Computed values

Bi₃Se₃O in P6₃/m, (0001)-oriented surface, film thickness 12.1 Å by hybrid DFT (HSE06) -> work function 3.85 eV
ordered Ta₀.₅Nb₀.₅W₃ in Imm2, (010)-oriented surface, film thickness 9.0 Å by DFT-PBEsol -> work function 4.77 eV
ZrCd₃ in Pm-3m, (111)-oriented surface, film thickness 10.0 Å by HSE03 -> work function 3.92 eV
BaBi3 in Pm-3m, (111) surface, 5.8 Å film by DFT-PBEsol -> work function 3.27 eV
FePt₅ in P4/mmm, (110)-oriented surface, film thickness 5.8 Å by hybrid DFT (HSE06) -> work function 5.37 eV
VB₃ in C2/m, (100)-oriented surface by DFT (r2SCAN) -> work function 5.41 eV
SrPt₂As₂ in P2₁/c, (101)-oriented surface by r2SCAN+rVV10 -> work function 4.10 eV
Hf₃Rh₂NiGa₃ in P-62m, (10-10)-oriented surface, film thickness 12.3 Å by hybrid DFT (HSE06) -> work function 3.99 eV
Ta2WC3 in P-3m1, (01-12) surface by DFT (r2SCAN) -> work function 3.92 eV
Au in Fm-3m, (110) surface, ending in half a plane of Au over Au by DFT (r2SCAN) -> work function 5.01 eV; vs observed: work function = 5.16 eV ((110) face)
Co₈Pt in I4/mmm, (100)-oriented surface by r2SCAN+rVV10 -> work function 4.43 eV
YbCu₄Cd in F-43m, (111)-oriented surface, terminated by half a layer of Cd over Cu by DFT (r2SCAN) -> work function 3.87 eV
ZrPd2In in P4/mmm, (110) surface, 9.6 Å film by DFT-PBEsol -> work function 4.14 eV
V₃Cr₃Ga₂ in R32, (11-20)-oriented surface, terminated by 2 V over 2 Ga by DFT (r2SCAN) -> work function 3.78 eV
Tb2Co2In in Cmmm, (061) surface by DFT (r2SCAN) -> work function 3.53 eV
Ba₅Al₅Sn in P-6m2, (10-10)-oriented surface, terminated by half a layer of Ba over Al by DFT (r2SCAN) -> work function 2.21 eV
CoCu₃Al₄ in P4/mmm, (100)-oriented surface, terminated by CoCu₃ over 4 Al by DFT (r2SCAN) -> work function 4.31 eV
Au₅AgZn₄ in P4/mmm, (110)-oriented surface, film thickness 8.6 Å by DFT (r2SCAN) -> work function 4.73 eV
TaSSe, Cl_S in a sheet, sublattice concentration 1/12 by DFT-PBEsol (remark: doubtful) -> work function 5.64 eV
Ca3Ni4Ga4 in I-43m, (211) surface, ending in Ca (out of CaNiGa) over Ga by DFT (r2SCAN) -> work function 3.05 eV
ReOs₃ in P6₃/mmc, (20-21)-oriented surface by DFT (r2SCAN) -> work function 5.21 eV
La₆Sb₅Te in C2/m, (131)-oriented surface, terminated by La₆Sb₅Te over La₆Sb₅Te by r2SCAN+rVV10 -> work function 3.45 eV
CoSeS in P2₁3, (100)-oriented surface by DFT (r2SCAN) -> work function 4.73 eV
Y₈C₄Bi in C2/m, (110)-oriented surface, film thickness 10.4 Å by MVS -> work function 2.76 eV